Calculated properties

Formula; Space group; Method; Bulk modulus B_0 [GPa]; experimental value
Cr1 Ga2 Te4; P3̄m1; rVV10; 34; -
perovskite KUO₃; -; r2SCAN+U; 146; -
Pt2 Re1; Immm; r2SCAN; 332; -
ZnGa2SiAs4; I-42m; r2SCAN; 75; -
Ca5 P8; C2/m; r2SCAN; 56; -
zircon DyVO₄; -; r2SCAN; 144; bulk modulus 140 GPa (from the elastic constants)
Mg2Ti3Pt23; P4mm; r2SCAN; 244; -
In1 O8 Rb1 W2; P3̄m1; r2SCAN; 32; -
Cd2 Cs2 Te3; C2/c; r2SCAN; 20; -
B1 La1 Ni1 Pt3; P6/mmm; r2SCAN; 184; -
Co2 Rh1 Si2 Y1; Imma; r2SCAN; 187; -
YAu2Ga; P63/mmc; r2SCAN; 109; -